First-principles data

According to HSE06, Rh5Pb3 [Cmmm] has a formation energy of -0.17 eV/atom.
At the HSE06 level, Ru₂PtAl₃ [Cmmm, no. 65] shows a formation energy of -1.10 eV/atom.
At the r2SCAN+rVV10 level, Cu6HfTaTe7I [R3m] shows a formation energy of -0.21 eV/atom.
According to r²SCAN, EuAl3(BO3)4 [C2] has a formation energy of -2.99 eV/atom.
At the r2SCAN+D3(BJ) level, FrScSe₂ [P6₃/mmc, no. 194] shows a formation energy of -1.82 eV/atom.
According to r2SCAN+rVV10, ZnHf₄Se₈ [Pmma, no. 51] has a formation energy of -1.38 eV/atom.
At the r²SCAN level, Zr₂TiN₃ [Immm, no. 71] shows a formation energy of -1.89 eV/atom.
According to r²SCAN, KEr(SeO4)2 [P-3] has a formation energy of -1.70 eV/atom.
According to r²SCAN, PdTiO₄ [I4₁md, no. 109] has a formation energy of -1.86 eV/atom.
According to r2SCAN+rVV10, Cs3Cu2SnBr9 [P-3m1] has a formation energy of -1.22 eV/atom.
According to GGA-PBEsol, HgCdSSe [Cm, no. 8] has a formation energy of -0.41 eV/atom.
At the r²SCAN level, Rb4H4TeSSe2 [Cm] shows a formation energy of -0.80 eV/atom.
According to r²SCAN, Ti₂AgPdGa₂ [P-6m2, no. 187] has a formation energy of -0.41 eV/atom.
According to r²SCAN, MgZr₃Rh₄ [R-3m, no. 166] has a formation energy of -0.83 eV/atom.
According to r²SCAN, ScPt₂In₇ [I4/mmm, no. 139] has a formation energy of -0.48 eV/atom.
According to r²SCAN, CsSm(SeO₃)₂ [C2/c, no. 15] has a formation energy of -1.90 eV/atom.
According to r²SCAN, NbW₃ [P4/mmm, no. 123] has a formation energy of -0.05 eV/atom.
At the MACE-MPA-0 (machine-learned potential) level, Mn₄GaC₂As [P-6m2, no. 187] shows a formation energy of -0.13 eV/atom.
At the GGA-PBEsol level, Mg₅Pt₃ [Cmmm, no. 65] shows a formation energy of -0.65 eV/atom.
According to r2SCAN+rVV10, CdIn2SiAs4 [I-42m] has a formation energy of -0.27 eV/atom.
At the r2SCAN+rVV10 level, Zn₂ZrS₄ [Pnnm, no. 58] shows a formation energy of -1.30 eV/atom.
According to r2SCAN+rVV10, LaYTe₂ [R3m, no. 160] has a formation energy of -1.70 eV/atom.
At the r²SCAN level, Ta₃Ru [P4/mmm, no. 123] shows a formation energy of -0.31 eV/atom.
According to HSE06, Rb₂TaF₄ [Fmmm, no. 69] has a formation energy of -2.08 eV/atom.
According to r²SCAN, Ba₃Au₂ [R-3, no. 148] has a formation energy of -0.66 eV/atom.
According to r2SCAN+D3(BJ)-ATM, RbScC₂S₆ [R-3, no. 148] (remark: doubtful: it includes the strain energy of another functional's geometry) has a formation energy of -0.63 eV/atom.
At the r2SCAN+rVV10 level, Ba₃GeSe₄ [Pm, no. 6] shows a formation energy of -1.78 eV/atom.
At the r²SCAN level, Na₃ErV₂O₈ [P2₁/c, no. 14] shows a formation energy of -2.77 eV/atom.
According to r²SCAN, CaScAu [P-62m, no. 189] has a formation energy of -0.41 eV/atom.
At the r²SCAN level, MoMn3C2 [P-3m1] shows a formation energy of -0.07 eV/atom.
At the r²SCAN level, AgSi₂BO₆ [C2/c, no. 15] shows a formation energy of -2.45 eV/atom.
In the lab, Pt3Sn (Pm-3m) shows a formation enthalpy of -200.8 kJ/mol (298 K, direct calorimetry). According to r2SCAN+rVV10, L12 Pt3Sn [Pm-3m] has a formation energy of -0.41 eV/atom.